Simulation summary

Formula, Space group, Case, Theory, Remark, Result, observed
Fr2MoCuI6, Fm-3m, -, PBEsol, not the ground state, lowest optical phonon at the zone centre (negative if imaginary) 16.16 cm⁻¹, -
VCo3, R-3m, "(0001) surface, 8.0 Å film", r2SCAN, doubtful, work function 4.90 eV, -
CeZnGe, P63/mmc, -, PBEsol, -, volume 20.7 Å³ per atom, -
HfTiBr6, P-31m, -, r2SCAN+D3(BJ), -, volume 29.3 Å³ per atom, -
LaMnAl4, Pmma, -, r2SCAN, -, states at the Fermi level per eV per atom of its element (La 5d) 0.32; states at the Fermi level per eV per atom of its element (La 4f) 0.062; states at the Fermi level per eV per atom of its element (Mn 3d) 0.49; states at the Fermi level per eV per atom of its element (Al 3p) 0.13, -
C8H12O6P2, No. 14, -, r2SCAN+rVV10, -, field gradient Vzz (P) -4.34 ×10²¹ V/m²; field gradient's asymmetry (P) 0.89, -
LiLa2RuO6, P21/c, at 300 K, r2SCAN, -, lattice thermal conductivity 3.3 W/(m K); isotopically pure lattice thermal conductivity 3.3 W/(m K); lattice thermal conductivity in 100 nm grains 2.3 W/(m K); lattice thermal diffusivity 1.2 mm²/s; isochoric heat capacity 2.70 MJ/(m³ K); heat capacity weighted anharmonic linewidth percent of frequency 3.5, -
NbPd6Sn, No. 123, -, r2SCAN+SOC, -, density of states within about 0.2 eV of the Fermi level 0.529 states/eV per atom, -
YVO4, No. 141, -, r2SCAN, -, bulk modulus 139 GPa, "bulk modulus = 130 GPa (powder, high-pressure X-ray diffraction in nitrogen)"
Ba2MgP2, No. 72, -, r2SCAN+rVV10, -, vibrational free energy (50 K) 29 meV/atom; vibrational free energy (100 K) 24 meV/atom; vibrational free energy (200 K) 2 meV/atom; vibrational free energy (298 K) -30 meV/atom; vibrational free energy (600 K) -174 meV/atom; vibrational free energy (1000 K) -423 meV/atom, -
NASICON-type AgZr2(PO4)3, -, "oxygen monovacancy, site 36f at 0.02 0.2 0.2, in the growth that favours it most", r2SCAN with HSE06 band edges, further charges may be stable, formation energy with Fermi level in mid gap 3.20 eV, -
Gd2CI, No. 194, -, r2SCAN, -, shear modulus 45 GPa; Young's modulus 110 GPa, -
CaCo2O4, No. 63, -, HSE06, -, sizes of the largest moments within atomic spheres (Co) 2.99 μB; sizes of the largest moments within atomic spheres (O) 0.35 μB, -
zinc-blende BAs, -, complex formed by an arsenic antisite on the boron site and silicon substituting for boron, HSE06, -, net spin moment (charge +3) 0 μB; net spin moment (charge +2) 1 μB; net spin moment (charge +1) 0 μB; net spin moment (charge 0) 1 μB; net spin moment (charge -1) 0 μB, -
Zn4Ta2O9, No. 165, -, HSE06, -, calculated least direct gap 4.90 eV; calculated band gap with spin-orbit coupling 4.80 eV; density 7.73 g/cm³; energy above competing phases 49 meV/atom, -
Zr6NiGa2, P-62m, -, r2SCAN, -, magnetisation 0.046 T; spin polarisation at Fermi level -19 %, -